Computed values

r²SCAN run on orthorhombic lanthanum yttrium oxide finished: a-axis lattice constant = 6.089 Å, b-axis lattice constant = 8.527 Å, lattice constant c = 5.884 Å, density = 5.996 g/cm^3, avg. NN distance r_NN = 2.277 Å, shortest center-to-vertex distance in the La coordination polyhedron = 2.366 Å; vs measured: a = 5.89, b = 6.086, c = 8.511 Å (orthorhombic perovskite, Pbnm setting, on the paper's own axes)
HSE06 run on MgV5O12 [C2, monoclinic], uniaxially strained by +2% along [100] finished: a-axis lattice constant = 10.20 Å, b-axis lattice constant = 8.960 Å, lattice constant c = 5.774 Å, density = 3.181 g/cm^3, avg. NN distance r_NN = 1.716 Å, shortest center-to-vertex distance in the Mg coordination polyhedron = 2.066 Å
HSE06 run on zircon-type ZrSiO4, (110) in-plane biaxial strain of +2% finished: a-axis lattice constant = 6.606 Å, lattice constant c = 6.092 Å, density = 4.585 g/cm^3, avg. NN distance r_NN = 1.715 Å, shortest center-to-vertex distance in the O coordination polyhedron = 1.632 Å, distance from oxygen to the furthest atom in its first coordination sphere = 1.632 Å; vs measured: unstrained ZrSiO4 (zircon, I41/amd): a = 6.604, c = 5.98 Å (natural, 1.2 wt% HfO2), density = 4.69 g/cm³ (high type)
r²SCAN run on Ti3Ge [Pm-3n] finished: a-axis lattice constant = 5.037 Å, density = 5.618 g/cm^3, avg. NN distance r_NN = 2.593 Å, mean Ti–neighbor distance (14 nearest neighbors) = 2.927 Å
r²SCAN run on ordered Sc0.6Ga0.4N [I-4m2, tetragonal], (001) in-plane biaxial strain of -3.6% finished: a-axis lattice constant = 3.220 Å, lattice constant c = 24.73 Å, density = 4.460 g/cm^3, avg. NN distance r_NN = 2.019 Å, shortest center-to-vertex distance in the N coordination polyhedron = 1.960 Å, distance from nitrogen to the furthest atom in its first coordination sphere = 2.081 Å
r2SCAN+D3(BJ) run on C9H5N [P-1, triclinic], (001) in-plane biaxial strain of -0.75% finished: a-axis lattice constant = 3.729 Å, b-axis lattice constant = 8.729 Å, lattice constant c = 10.21 Å, density = 1.311 g/cm^3, avg. NN distance r_NN = 1.147 Å, shortest center-to-vertex distance in the H coordination polyhedron = 1.081 Å
r2SCAN+D3(BJ) run on selenium monosulfide (SeS) [C2, monoclinic] finished: a-axis lattice constant = 5.411 Å, b-axis lattice constant = 8.318 Å, lattice constant c = 4.861 Å, density = 3.382 g/cm^3, avg. NN distance r_NN = 2.111 Å, β (conventional cell) = 94.80 deg; vs measured: SeS (phase not stated): density = 3.2 g/cm³
PBEsol run on Ni4Co2AuIn3 [Pm] finished: a-axis lattice constant = 5.130 Å, b-axis lattice constant = 4.019 Å, lattice constant c = 7.329 Å, density = 9.848 g/cm^3, avg. NN distance r_NN = 2.451 Å, β (conventional cell) = 94.00 deg
r²SCAN run on Ti3Ni2Au3 [P-62m, hexagonal], Hf atom occupying a Ti lattice site (Hf_Ti), on 1 of 9 sublattice sites finished: a-axis lattice constant = 6.775 Å, lattice constant c = 3.094 Å, mean distance between the dopant and its 12 nearest neighbours = 2.878 Å, volumetric strain based on volume per atom = 1.372 %
r²SCAN run on Ag2Cr2SnS6 [C2/m, monoclinic], C2/m site ordering, fraction of unlike pairs = 33% finished: a-axis lattice constant = 6.207 Å, b-axis lattice constant = 10.77 Å
r²SCAN run on titania (TiO2) [Fd-3m, cubic] finished: a-axis lattice constant = 8.346 Å, density = 1.825 g/cm^3, avg. NN distance r_NN = 1.807 Å, mean Ti–neighbor distance (4 nearest neighbors) = 1.807 Å; vs measured: TiO2 (rutile, P42/mnm): density = 4.25 g/cm³
HSEsol run on marcasite-type OsP2 [Pnnm] finished: a-axis lattice constant = 5.065 Å, b-axis lattice constant = 5.863 Å, lattice constant c = 2.892 Å; vs measured: a = 5.101, b = 5.902, c = 2.918 Å (diffraction, on the paper's own axes)
r2SCAN+rVV10 run on In3GaN3Sb [P3m1, trigonal], uniaxially strained by +1% along [0001] finished: a-axis lattice constant = 3.360 Å, lattice constant c = 15.16 Å, density = 6.474 g/cm^3, avg. NN distance r_NN = 2.164 Å, shortest center-to-vertex distance in the N coordination polyhedron = 1.924 Å, distance from nitrogen to the furthest atom in its first coordination sphere = 2.213 Å
r²SCAN run on PbSn2ZnTe4 [P4mm, tetragonal], under 2 GPa pressure finished: a-axis lattice constant = 4.394 Å, lattice constant c = 12.35 Å, density = 7.104 g/cm^3, avg. NN distance r_NN = 2.969 Å, shortest center-to-vertex distance in the Sn coordination polyhedron = 2.927 Å, distance from tin to the furthest atom in its first coordination sphere = 3.418 Å
HSE06+D3 run on cerium tritelluride (CeTe3) [Cmcm, orthorhombic] finished: a-axis lattice constant = 4.289 Å, b-axis lattice constant = 25.428 Å, lattice constant c = 4.291 Å; vs measured: b = 26.02 Å (single crystal, X-ray diffraction, on the paper's own axes)
r²SCAN run on Cd4SiSe6 [Cc, monoclinic], In atom occupying a Si lattice site (In_Si), on 1 of 4 sublattice sites finished: a-axis lattice constant = 12.96 Å, b-axis lattice constant = 7.441 Å, lattice constant c = 13.08 Å, mean distance between the dopant and its 4 nearest neighbours = 2.544 Å, volumetric strain based on volume per atom = 1.135 %
r2SCAN+D3(BJ) run on Hf2NbSnS8 [P2/m, monoclinic], N atom occupying a S lattice site (N_S) (next to 1 Hf and 2 Sn), on 1 of 16 sublattice sites finished: a-axis lattice constant = 5.865 Å, b-axis lattice constant = 3.541 Å, lattice constant c = 12.46 Å, mean distance between the dopant and its 3 nearest neighbours = 2.076 Å, volumetric strain based on volume per atom = -1.237 %
r2SCAN+D3(BJ) run on 3R-gallium(II) selenide, Rh atom occupying a Ga lattice site (Rh_Ga) (site 1 of 2), on 1 of 14 sublattice sites finished: a-axis lattice constant = 3.774 Å, lattice constant c = 23.74 Å, mean distance between the dopant and its 4 nearest neighbours = 2.424 Å, volumetric strain based on volume per atom = -0.523 %
r²SCAN run on Al6C3N2 [R-3m, rhombohedral], Nb atom occupying an Al lattice site (Nb_Al) (next to 1 N), on 1 of 24 sublattice sites finished: a-axis lattice constant = 3.270 Å, lattice constant c = 40.32 Å, average distance from the dopant site to its nearest neighbor = 1.925 Å, volumetric strain based on volume per atom = 1.005 %
vdW-DF-cx run on RbPb2Cl5 [P2_1/c, monoclinic] finished: a-axis lattice constant = 8.973 Å, b-axis lattice constant = 7.919 Å, lattice constant c = 12.454 Å, beta = 90.15 deg
rVV10 run on CaMg2Bi2 [P-3m1] finished: a-axis lattice constant = 4.797 Å, lattice constant c = 7.733 Å; vs measured: a = 4.73, c = 7.68 Å (diffraction)
HSE06 run on MgPb2SnSe4 [C2/m, monoclinic] finished: a-axis lattice constant = 14.05 Å, b-axis lattice constant = 4.203 Å, lattice constant c = 7.332 Å, density = 6.808 g/cm^3, avg. NN distance r_NN = 2.870 Å, β (conventional cell) = 100.3 deg
vdW-DF2 run on Eu3In2P4 [Pnnm, orthorhombic] finished: a-axis lattice constant = 6.843 Å, b-axis lattice constant = 16.454 Å, lattice constant c = 4.445 Å; vs measured: a = 6.699, b = 16.097, c = 4.271 Å (90 K, diffraction, on the paper's own axes)
B3LYP run on indium(III) hydroxide (In(OH)3) [R-3, rhombohedral] finished: a-axis lattice constant = 11.466 Å, lattice constant c = 6.947 Å
r²SCAN run on RuNi2Ge3 [P4/mmm] finished: a-axis lattice constant = 3.014 Å, lattice constant c = 8.581 Å, density = 9.297 g/cm^3, avg. NN distance r_NN = 2.547 Å, mean Ge–neighbor distance (14 nearest neighbors) = 2.736 Å
r²SCAN run on Ba2CuNiGe6 [Amm2], at 8 GPa finished: a-axis lattice constant = 6.199 Å, b-axis lattice constant = 6.212 Å, lattice constant c = 9.835 Å, density = 7.302 g/cm^3, avg. NN distance r_NN = 2.561 Å, shortest center-to-vertex distance in the Ge coordination polyhedron = 2.366 Å
PBEsol run on ytterbium monotelluride (YbTe) [Fm-3m, cubic] finished: a-axis lattice constant = 6.149 Å; vs measured: a = 6.35 Å (powder X-ray diffraction)
r²SCAN run on LaTl5S4 [C2/m] finished: a-axis lattice constant = 18.51 Å, b-axis lattice constant = 4.234 Å, lattice constant c = 8.466 Å, density = 6.923 g/cm^3, avg. NN distance r_NN = 2.905 Å, β (conventional cell) = 111.3 deg
r2SCAN+rVV10 run on K3Ta2AsSe11 [Cc, monoclinic] finished: a-axis lattice constant = 14.902 Å, b-axis lattice constant = 12.882 Å, lattice constant c = 9.946 Å, beta = 100.61 deg
r²SCAN run on ordered Sn0.5Ge0.5 [Pmma, orthorhombic] finished: a-axis lattice constant = 4.313 Å, b-axis lattice constant = 4.339 Å, lattice constant c = 6.171 Å, density = 5.503 g/cm^3, avg. NN distance r_NN = 2.599 Å
r²SCAN run on ZrCoPt2 [P4/mmm, tetragonal] finished: a-axis lattice constant = 3.924 Å, lattice constant c = 3.971 Å
MS2 run on C16 Zr2Ni [I4/mcm, tetragonal] finished: a-axis lattice constant = 6.452 Å, lattice constant c = 5.204 Å; vs measured: a = 6.477, c = 5.241 Å